Calculated properties

Zr4Mo4SiGe3 (Pm, monoclinic) by vdW-DF2 (remark: doubtful: it includes the strain energy of another functional's geometry) -> formation energy per atom -0.4 eV/atom
TaV2C2 (R-3m, rhombohedral) by DFT (r2SCAN) -> elastic stiffness C11 498 GPa, elastic stiffness C12 114 GPa, elastic stiffness C13 150 GPa, elastic stiffness C33 448 GPa, elastic stiffness C44 94.3 GPa, elastic stiffness C14 -21.6 GPa
CrAl7(110) (Cmmm, orthorhombic) by DFT (r2SCAN) -> surface energy σ 1.0 J/m^2
K2BiO3F (I4mm, tetragonal) by DFT (PBEsol) -> formation energy per atom -1.6 eV/atom
Be3Mn4Ge3O12S (P-43n, cubic) by r2SCAN+U and HSE06 -> elastic stiffness C11 153 GPa, elastic stiffness C12 91.1 GPa, elastic stiffness C44 48.0 GPa
Ag2Cu (P-3m1, trigonal), neutral Va_Cu center (12-fold site), Cu-rich limit, 36-atom supercell by hybrid DFT (HSE06) (remark: doubtful: it includes the strain energy of another functional's geometry) -> defect formation enthalpy ΔHf 0.8 eV
alpha-tungsten trioxide (P4/nmm, tetragonal) by hybrid DFT (HSE06) -> volume per atom 14 Å^3/atom [measured: volume 13.83 Å³/atom (diffraction)]
In2AlP3 (Cmc21, orthorhombic) by derived from a search for surface states (r2SCAN) (remark: may differ on a face or cut of like energy) -> surface band gap as a percentage of the bulk gap at the semi-local level 100 %
KZr(HPO4)(PO4) (P2/c, monoclinic) by hybrid DFT (HSE06) -> calculated energy gap 6.2 eV
glassy C0.56B0.35H0.09 (density 2.450 g/cm³) by r2SCAN+rVV10 (remark: a learned potential made the glass; this method failed its lab check; its conductivities tend to be low) -> κAF(600 K) 2.50 W/(m K)
La2Co12Si7 (P-6, hexagonal) by DFT (r2SCAN) -> La 5d PDOS at EF (states/eV/La atom) 0.63, La 4f PDOS at EF (states/eV/La atom) 0.084, Co 3d PDOS at EF (states/eV/Co atom) 0.77, Si 3p PDOS at EF (states/eV/Si atom) 0.28
neodymium diselenide (P21/c, monoclinic) by r2SCAN+rVV10 shifted to the HSE06 gap -> long-wavelength refractive index 3.44, high-frequency dielectric constant 11.9, refractive index at 589 nm 4.37, optical birefringence (λ → ∞) 1.006, Δn(589 nm) 1.847, absorption threshold for vertical transitions at α = 1 μm⁻¹ 1.77 eV
CaAl2S4 (Cccm) by DFT (r2SCAN) -> electron effective mass 0.79 mₑ
Pmn21 TaIrTe4(001) on Pm-3m LuMg(100) by r2SCAN+rVV10 -> ideal work of separation (W_sep) 1.96 J/m^2, minimum atom–atom distance between film and substrate 2.73 Å, work function difference (TaIrTe4 minus LuMg) 1.40 eV
LiInMo3O8 (P3m1), Sn on In's site by r2SCAN with HSE06 band edges (remark: further charges may be stable) -> number of unpaired electrons in the +1 charge state 0.00, number of unpaired electrons in the 0 charge state 1
La3Rh2Cu2Si4 (Immm, orthorhombic) by DFT (r2SCAN) -> reflectivity for light of wavelength 450 nm 41 %, reflectivity for light of wavelength 550 nm 42 %, reflectivity for light of wavelength 633 nm 46 %, reflectivity for light of wavelength 650 nm 47 %